| crystal | space group | system | theory | remark | result | experiment |
|---|---|---|---|---|---|---|
| CuBS2 | I-42d | - | HSE06 hybrid DFT | - | calculated lowest direct bandgap 2.76 eV; calculated electronic band gap Eg with SOC included 2.76 eV | optical gap = 3.61 eV (at an unstated temperature, by diffuse reflectance, on a powder) |
| Cs3NiH5 | P4/mbm | - | HSE06 hybrid DFT | - | calculated bandgap 3.13 eV | - |
| CrBe2 Laves phase | - | - | HSE06 hybrid DFT | - | calculated lowest direct bandgap 1.25 eV | - |
| hexagonal AcNi5 | P6/mmm, hexagonal | - | r2SCAN meta-GGA | - | cell volume per atom 14.6 Å^3/atom | - |
| ScNiIrSi2 | I-4m2 | - | r2SCAN meta-GGA | metallic, and in good metals electrons carry most of the heat | bulk-to-shear modulus ratio 2.19; longitudinal sound velocity vL 5.86 km s⁻¹; transverse wave speed cT 3.12 km s⁻¹; vm 3.49 km s⁻¹; θD 424 K; κ_min 1.1 W m⁻¹ K⁻¹ | - |
| langasite-type Ca3Ga3Si2TaO14 | - | - | DFT (PBEsol) | - | enthalpy of formation -2.72 eV/atom | - |
| orthorhombic La6Ni2Au | Immm, orthorhombic | - | r2SCAN meta-GGA | - | electronic density of states N(EF) with SO coupling 0.84 per eV per atom | - |
| orthorhombic Sr2YCu2AlO7 | Ima2, orthorhombic | - | r2SCAN meta-GGA | - | shear elastic modulus 65.2 GPa; elastic modulus (E) 167 GPa; Poisson's ratio ν 0.28; crystallographic density Dx 5.32 g/cc; bulk modulus 124 GPa; AU 0.30 | - |
| topaz-type Al2GeO4F2 | - | chromium atom occupying an aluminum lattice site | r²SCAN with HSE06 band edges | further charges may be stable | ZPL position for electron capture by a center of charge +1 4.83 eV; relaxation energy for electron capture in charge state +1 1.10 eV; mean energy of the phonons coupled to electron capture by a center of charge +1 91 meV; lower limit of the Huang-Rhys parameter for electron capture at q = +1 12.1; peak emission energy Eem for electron capture at charge +1 (if radiative) 3.73 eV | - |
| trigonal Pb3Au2Hg2Sb4 | P-3m1, trigonal | - | DFT-LDA | doubtful: the average over energy may be far from the value at the Fermi level itself, and can even change the other way | average DOS within approximately ±0.4 eV of the Fermi level 0.353 states/eV per atom | - |
| trigonal MgInNpCl6 | P-31c, trigonal | - | r²SCAN+U | - | magnitude of the Np spin magnetic moment with spin-orbit coupling 3.58 μ_B; total spin magnetic moment with spin-orbit coupling 3.88 μB per formula unit | - |
| monoclinic Ni3IrO8(1 0 -1) surface | P2/m, monoclinic | - | r2SCAN meta-GGA | - | surface energy σ 0.69 J m⁻² | - |
| orthorhombic Ca2Al2O5 | Fmmm, orthorhombic | lanthanum atom occupying a calcium lattice site, in the growth limit that most favours this defect | r²SCAN with HSE06 band edges | - | energy of defect formation with the Fermi level at the gap centre -0.34 eV | - |
| monoclinic BaAgCrTe3(0 0 1) surface | P2_1/m, monoclinic | 9.5 Å thick film | vdW-DF2 | doubtful | workfunction 5.19 eV | - |
| orthorhombic BPS4 | I222, orthorhombic | germanium atom occupying a boron lattice site | HSE06 hybrid DFT | - | (+1/0) charge transition level above the VBM 1.81 eV; (+1/0) charge transition level below the CBM 1.28 eV; (0/-1) charge transition level above the VBM 2.03 eV; (0/-1) charge transition level below the CBM 1.06 eV | - |
| rhombohedral In3AlO6 | R-3, rhombohedral | - | r2SCAN meta-GGA | - | number of electrons in occupied 5s states per In atom 0.5; indium 5s band centre (filled states only, valence band top at zero) -4.69 eV; number of electrons in occupied 5p states per In atom 0.7; indium 5p band centre (filled states only, valence band top at zero) -2.95 eV; number of electrons in occupied 3p states per Al atom 0.7; aluminum 3p band centre (filled states only, valence band top at zero) -3.31 eV | - |
| tetragonal TaNbIn | I4mm, tetragonal | - | r2SCAN meta-GGA | - | interband ε2 at 0.5 eV 36; interband ε2 at 0.75 eV 28; interband ε2 at 1 eV 28; interband ε2 at 1.25 eV 24; interband ε2 at 1.5 eV 22; interband ε2 at 2 eV 19 | - |
| trigonal Sc2CBr2 | P-3m1, trigonal | - | r²SCAN+rVV10 shifted to the HSE06 gap | - | n∞ 2.67; high-frequency dielectric constant 7.11; refractive index at a wavelength of 589 nm 3.52; optical birefringence (λ → ∞) 0.260; double refraction for 589 nm light 1.102; direct absorption edge (α = 1 μm⁻¹) 2.01 eV | - |
| tetragonal In15SnBi4 | P4/mmm, tetragonal | - | r²SCAN+rVV10 | - | R at λ = 450 nm 82 %; R at λ = 550 nm 81 %; R at λ = 633 nm 80 %; R at λ = 650 nm 81 % | - |
| orthorhombic Ac2InSbO7 | Imma, orthorhombic | - | r2SCAN meta-GGA | - | enthalpy of formation -2.69 eV/atom | - |
| CdI2-type HfTe2 | - | - | r²SCAN+rVV10 | - | first moment of the normalized phonon density of states 105 cm⁻¹; equivalent Debye temperature for the first phonon frequency moment 201 K; width of the largest phonon bandgap 0 cm⁻¹; zero-point energy 19.5 meV atom⁻¹; specific heat at constant volume at 298 K 0.168 J g⁻¹ K⁻¹ | - |
| tetragonal MnPd5As | P4/mmm, tetragonal | - | r2SCAN meta-GGA | - | enthalpy of formation -0.45 eV/atom | - |
| monoclinic GaTe | C2/m | holes | r²SCAN with spin–orbit coupling | - | Seebeck coefficient α for a doping density of 1e+18/cm³ at 600 K 565 μV K⁻¹; Seebeck coefficient α for a doping density of 1e+19/cm³ at 600 K 368 μV K⁻¹; Seebeck coefficient α for a doping density of 1e+20/cm³ at 600 K 179 μV K⁻¹; Seebeck coefficient α for a doping density of 1e+21/cm³ at 600 K 46 μV K⁻¹ | - |
| hexagonal Mg3BN3 | P6_3/m, hexagonal | at T = 600 K | r2SCAN meta-GGA | - | median free path ℓ of the phonons that carry heat 18 nm; median speed of heat-carrying phonons 5.5 km s⁻¹; median lifetime of heat-carrying phonons 3.6 ps | - |
| orthorhombic Ti5Mo3 | Pmm2, orthorhombic | - | r2SCAN meta-GGA | - | cell volume per atom 16.4 Å^3/atom | - |
| NASICON-type RbZr2(PO4)3 | - | tantalum atom occupying a zirconium lattice site | r²SCAN with HSE06 band edges | - | (+1/0) charge transition level above the VBM 4.76 eV; (+1/0) charge transition level below the CBM 1.56 eV; (0/-1) charge transition level above the VBM 5.78 eV; (0/-1) charge transition level below the CBM 0.55 eV | - |
| monoclinic Rb5PaO5 | C2/c, monoclinic | - | r²SCAN shifted to the HSE06 gap | - | nb(589 nm) 1.73; refractive index at 589 nm for light polarized at 30° to a 1.76; refractive index at 589 nm at 14° to the c axis 1.78 | - |
| cubic YbRh2 | Fd-3m, cubic | - | r2SCAN meta-GGA | - | electronic density of states N(EF) with SO coupling 1.79 per eV per atom | - |
| trigonal Y2Pd3PtAl2 | P3m1, trigonal | - | r2SCAN meta-GGA | - | R at λ = 450 nm 36 %; R at λ = 550 nm 48 %; R at λ = 633 nm 67 %; R at λ = 650 nm 68 % | - |
| tetragonal Ca3PbSe4 | P4/mmm, tetragonal | - | vdW-DF-cx | - | min. optical phonon freq. at Γ (imag. as negative) 41.80 cm⁻¹ | - |
| Cu(AsF6)2 | P-1 | - | r²SCAN+rVV10 | - | ΔE_hull 0.0 meV atom⁻¹; cohesive energy of the solid 3.60 eV/atom; crystallographic density Dx 4.17 g/cc | - |
| monoclinic YAg2O4 | C2/c, monoclinic | - | HSE06 hybrid DFT | - | calculated lowest direct bandgap 1.71 eV | - |